| crystal | space group | case | functional | remark | result | measured |
|---|---|---|---|---|---|---|
| LS2 | #20 | - | r2SCAN | - | volume 10.7 Å³ per atom | Li2Si2O5 (Ccc2): volume 11.23 Å³/atom (293 K, diffraction) |
| YPtBi | F-43m | - | RPBE | - | lowest optical phonon at the zone centre (negative if imaginary) 104.2 cm⁻¹ | - |
| PbMgO3 | R3c | - | PBEsol, Reuss's bound at 300 K | - | Reuss bulk modulus at 300 K by PBEsol 120.4 GPa | - |
| zinc telluride | - | - | GW (G0W0@PBE) | - | calculated band gap 2.28 eV | band gap 2.2 eV (approximate) |
| (100)-oriented Ni3 Pd2 surface | #12 | 3.7 Å film | PBE | - | net magnetic moment 0.67 μB per atom | - |
| Nb2TaC3 | P-3m1 | - | r2SCAN | - | elastic constant C33 561.5 GPa; elastic constant C44 248.4 GPa; Drude plasma energy (mean over directions) 7.117 eV; Drude plasma energy (in the basal plane) 7.173 eV; Drude plasma energy (along c) 7.005 eV; resistivity times mean free path, ρλ (mean over directions) 8.174 10⁻¹⁶ Ω m² | - |
| rock-salt SrS | Fm-3m | +0.75% biaxial strain in the (001) plane | PBE+D3(BJ) | doubtful | mean electron effective mass 0.42 electron masses | - |
| Ti2CGe MAX phase | - | - | r2SCAN | - | volume 13.3 Å³ per atom | - |